DFT-r2SCAN predicts that SrLaY2Co [P4/mmm] has a largest magnetic moment from the spin density integrated over an atomic sphere of 0.84 μ_B.
DFT-r2SCAN predicts that UMoB4 [Cmmm, #65] has a largest magnetic moment from the spin density integrated over an atomic sphere of 1.49 μ_B.
DFT-r2SCAN gives GdO2 [C2/m, #12] a largest magnetic moment from the spin density integrated over an atomic sphere of 6.85 μ_B.
DFT-r2SCAN predicts that ScTa2Fe3 [P4/mmm] has a largest magnetic moment from the spin density integrated over an atomic sphere of 1.42 μ_B.
r²SCAN+rVV10 gives Tl2NpPuS4 [P2/m, #10] a largest magnetic moment from the spin density integrated over an atomic sphere of 4.76 μ_B.
DFT-r2SCAN predicts that Ti3Zn5 [Cmmm, #65] has a largest magnetic moment from the spin density integrated over an atomic sphere of 0.82 μ_B.
r²SCAN+rVV10 predicts that Tl3ScU2Se6 [C2/m, #12] has a largest magnetic moment from the spin density integrated over an atomic sphere of 2.58 μ_B.
r²SCAN+rVV10 gives Gd3UO4Br4 [Amm2, #38] a largest magnetic moment from the spin density integrated over an atomic sphere of 6.84 μ_B.
Experimentally, Rb3Mn2Cl7 (I4/mmm) has an ordered moment of 4.2 μB (Sr3Ti2O7 type, for Mn, along c, grown from the melt, neutron diffraction). r²SCAN+U+rVV10 predicts that Rb3Mn2Cl7 [I4/mmm, #139] has a largest magnetic moment from the spin density integrated over an atomic sphere of 4.44 μ_B.
r²SCAN+U predicts that CuIrF6 [C2/c, #15] has a largest magnetic moment from the spin density integrated over an atomic sphere of 0.78 μ_B and an energy change from the most favourable altermagnetic order to the most favourable competing order of -5.0 meV per magnetic atom.
r²SCAN+U gives Na2Co(HPO3)2 [P212121] a largest magnetic moment from the spin density integrated over an atomic sphere of 2.64 μ_B, an average spin splitting in the highest 1 eV of occupied states of 0.002 eV, a mean spin-splitting energy over the first 1 eV of the unoccupied bands of 0.00 eV and an energy change from the most favourable altermagnetic order to the most favourable competing order of 0.1 meV per magnetic atom.
DFT-r2SCAN gives FeCoRhIr [Pmmm, #47] a largest magnetic moment from the spin density integrated over an atomic sphere of 3.28 μ_B.
DFT-r2SCAN predicts that Zr2CoSi2 [C2/m] has a largest magnetic moment from the spin density integrated over an atomic sphere of 0.92 μ_B.
r²SCAN+U gives FeGaTeO6 [P-31c] a largest magnetic moment from the spin density integrated over an atomic sphere of 4.10 μ_B, an average spin splitting in the highest 1 eV of occupied states of 0.020 eV, a mean spin-splitting energy over the first 1 eV of the unoccupied bands of 0.008 eV and an energy change from the most favourable altermagnetic order to the most favourable competing order of 7.8 meV per magnetic atom.
r²SCAN+U gives Mg2CrV3O11 [P-1] a largest magnetic moment from the spin density integrated over an atomic sphere of 2.33 μ_B.
DFT-r2SCAN gives La2CoRu [P21/m, #11] a largest magnetic moment from the spin density integrated over an atomic sphere of 1.67 μ_B.
DFT-r2SCAN gives Sr2Ag(AsO4)2 [C2/m, #12] a largest magnetic moment from the spin density integrated over an atomic sphere of 0.45 μ_B.
r²SCAN+rVV10 predicts that C12H10MnN4O10 [C2/c, #15] has a largest magnetic moment from the spin density integrated over an atomic sphere of 4.15 μ_B.
r²SCAN+rVV10 gives KAgPaTe3 [Cmcm] a largest magnetic moment from the spin density integrated over an atomic sphere of 1.08 μ_B.
r²SCAN+U gives herbertsmithite (Cu3Zn(OH)6Cl2) a largest magnetic moment from the spin density integrated over an atomic sphere of 0.73 μ_B.
Experimentally, AgCrSe2 (R3m) has an ordered moment of 2.55 μB (for Cr, powder neutron diffraction). DFT-r2SCAN gives AgCrSe2 [P63/mmc, #194] a largest magnetic moment from the spin density integrated over an atomic sphere of 2.90 μ_B, an average spin splitting in the highest 1 eV of occupied states of 0.005 eV, a mean spin-splitting energy over the first 1 eV of the unoccupied bands of 0.037 eV and an energy change from the most favourable altermagnetic order to the most favourable competing order of 1.6 meV per magnetic atom.
In the lab, CuBr2 (C2/m) shows an ordered moment of 0.39 μB (for Cu, 1.8 K, neutron powder diffraction). r²SCAN+U+rVV10 gives CuBr2 [C2/m] a largest magnetic moment from the spin density integrated over an atomic sphere of 0.47 μ_B.
r²SCAN+U+rVV10 gives CsWCl6 [C2/c, #15] a largest magnetic moment from the spin density integrated over an atomic sphere of 0.64 μ_B, an average spin splitting in the highest 1 eV of occupied states of 0.058 eV, a mean spin-splitting energy over the first 1 eV of the unoccupied bands of 0.032 eV and an energy change from the most favourable altermagnetic order to the most favourable competing order of 0.2 meV per magnetic atom.
DFT-r2SCAN predicts that Ti6VGa [Amm2, #38] has a largest magnetic moment from the spin density integrated over an atomic sphere of 2.09 μ_B.